Computed values

r²SCAN gives YZr₅N₆ (space group C2/m) an average Bader volume of Y of 12.1 Å^3, an average Bader volume of Zr of 11.7 Å^3 and an average Bader volume of N of 13.1 Å^3.

r²SCAN predicts that moncheite (platinum ditelluride) ((0001) plane strained biaxially by -2.4%) (remark: doubtful) has a lattice parameter c of 5.982 Å, a ρ of 9.255 g/cc and an out-of-plane strain normal to (0001) of 8.427 %. Experiment gives unstrained PtTe2 (CdI2 type (C6), P-3m1) a = 4.01, c = 5.2 Å. Experiment gives unstrained PtTe2 (moncheite, P-3m1) a density of 10.16 g/cm³.

EAM (force field) gives Ni₂Cu₂Al (space group I4/mmm) (+2% biaxial (001) strain at constant perpendicular cell length) a lowest zone-center optical phonon frequency (negative if imaginary) of 123.3 1/cm.

r²SCAN+U gives CrGeVO₆ (space group P4₂nm) (at a temperature of 600 K) a frequency below which phonons contribute 50% of κL in 100 nm grains of 135 1/cm and a frequency below which phonons contribute 90% of κL in 100 nm grains of 346 1/cm.

r²SCAN+U predicts that NiPdIrO₆ (space group P-31c) has a calculated electronic band gap of 0.07 eV.

r²SCAN+rVV10 predicts that Hf₂TiO₆ (space group P2₁/c) has a ρ of 8.48 g/cc, an energy relative to competing phases of 27 meV atom⁻¹ and a cohesive energy (E_coh) of 7.61 eV/atom.

r²SCAN gives Ti₄MoPd (space group P4/mmm) an absolute value of eQV_zz/h at the palladium nucleus of 138 MHz and a highest zero-field quadrupole resonance frequency of the Pd nuclei of 41.4 MHz.

r²SCAN gives the (101) surface of Ru5Al4Ge (space group P4/mmm) (ending in RuAl over RuAl and RuGe) a surface relaxation Δz of the outer Al atoms (relative to the slab center, outward positive) of -0.18 Å and a surface relaxation Δz of the outer Ru atoms (relative to the slab center, outward positive) of -0.26 Å.

r²SCAN gives SrPdPtGa₂ (space group P4/nmm) a free-carrier plasma frequency of 4.74 eV, a Fermi velocity vF (rms) of 6.13 ×10⁵ m/s, a ρ0λ product of 14.1 ×10⁻¹⁶ Ω m², a min. plasma freq. of 3.21 eV, a maximum plasma frequency of 5.34 eV and a ρ0λ along the best axis of 10.9 ×10⁻¹⁶ Ω m².

r²SCAN+rVV10 predicts that La₃SiN (space group Pnma) has an imaginary dielectric function ε2 (interband only) at 3 eV of 11 and an imaginary dielectric function ε2 (interband only) at 5 eV of 7.0.

r²SCAN+rVV10 predicts that C6H8Cu2I2N2 (space group P-1) has a N–H nearest-neighbor distance of 1.02 Å, a H–C nearest-neighbor distance of 1.08 Å, a N–C nearest-neighbor distance of 1.34 Å, a NN C–C separation of 1.38 Å, a N–Cu nearest-neighbor distance of 2.03 Å and a Cu–I nearest-neighbor distance of 2.59 Å.

r²SCAN+U gives KCrH₂F₆ (space group C2/c) a mh* along c of 6.5 m₀.

r²SCAN+rVV10 gives Cd₃Te₂Se (space group Cc) an average self-force constant of Cd of 80 N/m, an average self-force constant of Te of 108 N/m and an average self-force constant of Se of 112 N/m.

r²SCAN with HSE06 band edges predicts that P on S's site in KAuS5 (space group Ibam) (site 16k at 0.21 0.18 0.11) has a zero-phonon transition energy for hole capture by the q = -1 defect of 1.56 eV, a relaxation energy E_rel (hole capture, initial charge -1) of 0.29 eV, an average phonon energy ⟨ħω⟩ for hole trapping at a defect of charge -1 of 31 meV, a Huang–Rhys factor (lower bound) for hole capture in the -1 charge state of 9.2, a classical barrier ΔEb for non-radiative hole capture in the -1 charge state of 1.42 eV and a peak photon energy emitted if hole capture by the -1 charge state is radiative of 1.27 eV.

r²SCAN shifted to the HSE06 gap gives InAl2N3 (space group Cc) a refractive index at 589 nm at 11° to the c axis of 2.24, an index of refraction for b-polarized light (589 nm) of 2.27 and a refractive index n at 29° from [100] (λ = 589 nm) of 2.28.

r²SCAN+rVV10 predicts that body-centered cubic Mo (100) on top of tetragonal YPO₄ (110) (remark: this method failed a lab check: work of separation) has an interfacial work of separation of 1.36 J/m^2.

r²SCAN predicts that CaYIr₄ (space group F-43m) has an avg. Bader charge (Ca) of 1.35 e, an avg. Bader charge (Y) of 1.78 e and an avg. Bader charge (Ir) of -0.78 e.

r²SCAN gives Cu₇Se₂S₂ (space group Cmmm) a volume-normalised absorption cross-section of a small spherical particle in water over 400–700 nm of 7.1 μm²/μm³ and a volume-normalised absorption cross-section of a small spherical particle in water over 700–1350 nm of 7.5 μm²/μm³.

r²SCAN shifted to the HSE06 gap predicts that RbLu(SeO₄)₂ (space group P-3) has a long-wavelength limit of the optical refractive index n∞ of 1.63, an electronic part of the relative permittivity (εel) of 2.67, a refractive index at a wavelength of 589 nm of 1.65, a birefringence in the long-wavelength limit of 0.020, a birefringence at 589 nm of 0.020 and a νd of 55.

LDA predicts that wurtzite cadmium(II) telluride (space group P6₃mc) (+0.5% uniaxial strain parallel to [0001]) (remark: without LO-TO splitting) has an ω_max(Γ) of 153 1/cm. Experimentally, unstrained CdTe (F-43m) has a highest zone-centre phonon of 141 cm⁻¹ (Raman scattering).

r²SCAN gives AgTiTeO₆ (space group C2/c) (at a temperature of 600 K) a phononic part of the thermal conductivity of 3.1 W m⁻¹ K⁻¹, a κL (isotopically pure) of 3.2 W m⁻¹ K⁻¹, a κL at 100 nm grain size of 2.6 W m⁻¹ K⁻¹, a lattice component of thermal diffusivity of 1.0 mm²/s, a ρc_v of 3.07 MJ/(m³ K) and a heat-capacity-weighted anharmonic phonon linewidth as a percentage of frequency of 3.6.

r²SCAN predicts that Cr2Rh9Pd (space group P4/mmm) has a saturation magnetization of 0.16 T and a spin polarization at the Fermi level of 29 %.

PET-OMat-S (machine-learned potential) predicts that strontium thioaluminate (SrAl₂S₄) (space group I422) (fixed BaAl₂S₄ cell) has a lowest zone-center optical phonon frequency (negative if imaginary) of 34.40 1/cm.

HSE predicts that Ba₂TaO₄ (space group I4/mmm) (+1.6% uniaxial strain parallel to [001]) has a mean atomic volume of 16.0 Å³ per atom.